monoclinic Ga3AsTeSe2 (Cm) was studied in HSE06 + spin-orbit coupling, where its Seebeck coefficient along the maximum-conductivity direction at zero doping and T = 600 K equals -171 μV K⁻¹, its Seebeck coefficient along the maximum-conductivity direction at zero doping and T = 900 K equals -140 μV K⁻¹, its zero-doping Seebeck coefficient at 600 K in the second most conductive principal direction equals -565 μV K⁻¹, its zero-doping Seebeck coefficient at 900 K in the second most conductive principal direction equals -408 μV K⁻¹, its thermoelectric power of the undoped crystal along its least conducting principal axis at 600 K equals -696 μV K⁻¹ and its thermoelectric power of the undoped crystal along its least conducting principal axis at 900 K equals -485 μV K⁻¹.
The (311) surface plane of cubic nickel indium oxide (Ni2InO4) (Fd-3m) was studied in r2SCAN, where its WF equals 4.98 eV.
Sr2LuBiO6 (C2/m) was studied in AM05, where its V/N equals 14.8 Å³ per atom.
open-framework silicon (Si24) (Cmcm) (-0.8% [010] uniaxial strain) was studied in PBEsol (remark: without LO-TO splitting), where its ω_max(Γ) equals 535 cm^-1. Experimentally, unstrained Si (diamond, Fd-3m) has a highest zone-centre phonon of 519.5 cm⁻¹ (Raman).
Within PET-OMAD-S (machine-learned potential), cesium silver indium chloride double perovskite is found to have a V/N of 28.0 Å³ per atom. In experiments on Cs2AgInCl6 (Fm-3m), the volume is 28.68 Å³/atom (213 K, diffraction).
cubic Y6Mg23Rh intermetallic (Fm-3m) was studied in r2SCAN (remark: metallic, and in good metals electrons carry most of the heat), where its bulk-to-shear modulus ratio equals 2.13, its longitudinal wave velocity equals 5.09 km s⁻¹, its transverse speed of sound equals 2.74 km s⁻¹, its Debye-averaged speed of sound equals 3.05 km s⁻¹, its θ_D equals 314 K and its minimum phonon thermal conductivity equals 0.70 W/(m K).
Within r2SCAN, the (201) surface plane of monoclinic iron cobalt germanide (Fe5Co4Ge) (C2/m) is found to have a surface energy per unit area of 2.44 J m-2.
tetragonal HfZr2Cu intermetallic (P4/mmm) was studied in r2SCAN (remark: without LO-TO splitting), where its ω_max(Γ) equals 177 cm^-1.
Neutral antisite zinc on the germanium sublattice in orthorhombic rubidium zinc germanide (Rb2ZnGe) (Cmcm) (cell size N_atoms = 32) was studied in revM11 (remark: doubtful), where its calculated widest gap in the density of states around E_F equals 4.366 eV and its calculated HOMO-LUMO energy gap ΔE_HL equals 4.366 eV.
A substitutional iodine impurity at the selenium site in trigonal AgGaP2Se6 (P-31c) was studied in HSE06 (remark: further charges may be stable), where its (+/−) transition level above the valence band equals 1.23 eV and its (+/−) transition level below the conduction band equals 0.13 eV.
hexagonal SrLa2Zn6 intermetallic (P6/mmm) was studied in r2SCAN, where its axial strain ε_a (%) at a volume strain of 1% equals 0.17 and its percent change in lattice parameter c per 1% change in volume equals 0.67.
Within HSE06, monoclinic Cu2CdB2O6 (P21/c) is found to have a calculated energy band gap of 3.63 eV.